## triclinic (B<sub>2</sub>H<sub>4</sub>Br<sub>2</sub>)(H<sub>2</sub>) (space group P-1)
r2SCAN+rVV10 results
atomic volume: 15.0 Å³/atom

## monoclinic BaGeSiS<sub>4</sub> (space group P2<sub>1</sub>/m), Pm<sub>Ge</sub> defect, optimal growth conditions for forming the defect
r2SCAN+rVV10 with HSE06 band edges results
formation energy with the Fermi level at midgap: 1.48 eV

## monoclinic Ge<sub>2</sub>Se<sub>5</sub> (space group P2/c)
r2SCAN+rVV10 results
calculated bandgap: 0.99 eV

## NaSrAs (space group F-43m)
PET-OMAD-S (machine-learned potential) results
E<sub>form</sub>: -0.84 eV/atom

## monoclinic K<sub>3</sub>Pu<sub>2</sub>ZrS<sub>6</sub> (space group C2/m)
r2SCAN+rVV10 results
atomic volume: 25.3 Å³/atom

## tetragonal Sc<sub>4</sub>PtGa<sub>3</sub> (space group P4/mmm)
DFT (r2SCAN) results
L* value: 80
a* (CIELAB colour): 0.00
b*: 3
C*<sub>ab</sub>: 3

## Y7ScO12 (space group C2/c), electrons
HSE06 + SOC results
largest ratio of power factor to scattering time at 300 K: 3.1 ×10¹⁰ W/(m K² s)
largest ratio of power factor to scattering time at 600 K: 8.1 ×10¹⁰ W/(m K² s)
largest ratio of power factor to scattering time at 900 K: 13 ×10¹⁰ W/(m K² s)

## CaTa4Se8 (space group R-3m)
DFT (r2SCAN) results
reflectance at a wavelength of 450 nm: 19 %
reflectance at a wavelength of 550 nm: 28 %
reflectance at a wavelength of 633 nm: 48 %
reflectance at a wavelength of 650 nm: 50 %

## IrAsTe (space group P213)
DFT (r2SCAN) results
electronic dielectric constant: 17.1
ionic dielectric constant ε<sub>ion</sub>: 4.58
refractive index (RI): 4.13
n<sub>max</sub> − n<sub>min</sub>: 0.000
reflectivity below the band gap: 0.372
α<sub>e</sub>: 12.0 Å³ per formula unit

## melt-quenched amorphous Al<sub>2</sub>O<sub>3</sub>-HfO<sub>2</sub>-ZrO<sub>2</sub> (molar ratio 68.1:23.5:8.4)
DFT (r2SCAN) results
remark: a learned potential made the glass
DC dielectric constant: 11.212

## cubic barium monoxide (space group F-43m)
AM05 results
G<sub>Hill</sub>: 10.30 GPa
VRH-averaged elastic modulus E: 29.07 GPa
elastic stiffness coefficient c<sub>11</sub>: 60.29 GPa
elastic stiffness coefficient c<sub>12</sub>: 51.90 GPa
elastic stiffness coefficient c<sub>44</sub>: 18.48 GPa
ν<sub>VRH</sub>: 0.411
expt.: BaO (Fm-3m): shear modulus 36.7 GPa, Poisson's ratio 0.297 (isotropic average of measured elastic constants)

## wurtzite indium(III) antimonide, uniaxial strain ∥ [0001]: +2.4%, transverse dimensions constant
DFT (r2SCAN) results
⟨d<sub>NN</sub>⟩: 2.854 Å
min. In–1NN distance: 2.854 Å
maximum first-shell In–neighbour separation r<sub>max</sub>: 2.888 Å

## Fe2InBr8 (space group Cm)
r2SCAN+U+rVV10 results
E<sub>form</sub>: -0.74 eV/atom

## monoclinic HI<sub>3</sub>O<sub>8</sub> (space group P2<sub>1</sub>/c)
r2SCAN+rVV10 results
atomic volume: 13.3 Å³/atom
expt.: volume 13.78 Å³/atom (299 K, diffraction)

## tetragonal Sr<sub>2</sub>CoO<sub>3</sub>Cl (space group P4/nmm), FM ordering
DFT (r2SCAN) results
remark: doubtful: the run may have ended in a false, metastable or unconverged electronic or spin state
E<sub>form</sub>: -2.39 eV/atom

## amorphous SiO2/HfO2 with an oxide layer of Al
DFT (r2SCAN) results
remark: a learned potential made the glass
Vth change: 0.183 V
Δt (thickness added to the stack): 1.96 Å
ΔE per cation vs. crystalline oxide: 0.407 eV